{"compound": "C4H6N4O4", "space_group": "R-3", "expt.": "volume = 9.41 Å³/atom (293 K, diffraction)", "method": "PBEsol+D3", "mean atomic volume [Å3/atom]": 8.4}
{"compound": "Hf2TiAg", "space_group": "P4/mmm, No. 123", "method": "r2SCAN+rVV10", "mean atomic volume [Å3/atom]": 19.3}
{"compound": "Ca4BiS2I", "space_group": "I4/mmm, No. 139", "method": "MS-PBEl", "mean atomic volume [Å3/atom]": 29.9}
{"compound": "Tl3Mn2ScTe6", "space_group": "C2/m, No. 12", "method": "r2SCAN+rVV10", "mean atomic volume [Å3/atom]": 29.3}
{"compound": "Ir2Ga3", "space_group": "P-3m1", "method": "r2SCAN", "mean atomic volume [Å3/atom]": 15.7}
{"compound": "AgIn5", "space_group": "Cmmm, No. 65", "method": "PET-OMat-S (machine-learned potential)", "remark": "doubtful: it relaxed to a cell whose proportions differ from the given one's by over 8%", "mean atomic volume [Å3/atom]": 25.6}
{"compound": "RuAuBi2O6", "space_group": "R3, No. 146", "method": "HSEsol", "remark": "doubtful", "mean atomic volume [Å3/atom]": 13.8}
{"compound": "LaYBiO2", "space_group": "P4/mmm, No. 123", "method": "PBEsol", "mean atomic volume [Å3/atom]": 21.2}
{"compound": "HgCdZn6Se8", "space_group": "P-42m, No. 111", "method": "HSE06", "mean atomic volume [Å3/atom]": 24.6}
{"compound": "InSbO4", "space_group": "P21/c, No. 14", "method": "r2SCAN", "mean atomic volume [Å3/atom]": 12.2}
{"compound": "Cu2HgSnTe1.5S2.5", "space_group": "I-42m", "system": "random alloy", "method": "r2SCAN+rVV10", "mean atomic volume [Å3/atom]": 24.0}
{"compound": "Ni2TaGa", "space_group": "Fm-3m, No. 225", "expt.": "volume = 13.05 Å³/atom (diffraction)", "method": "r2SCAN", "mean atomic volume [Å3/atom]": 13.0}
{"compound": "MoPt", "space_group": "P4/mmm, No. 123", "method": "HSE12s", "mean atomic volume [Å3/atom]": 14.8}
{"compound": "Ca2RhIr3Ga4", "space_group": "P-4m2, No. 115", "method": "r2SCAN", "mean atomic volume [Å3/atom]": 18.1}
{"compound": "alpha-CuMoO4", "space_group": "P-1", "expt.": "volume = 12.68 Å³/atom (diffraction)", "method": "r2SCAN", "mean atomic volume [Å3/atom]": 14.4}
{"compound": "CuNb3O8", "space_group": "P21/c, No. 14", "expt.": "volume = 11.67 Å³/atom (diffraction)", "method": "r2SCAN", "mean atomic volume [Å3/atom]": 11.6}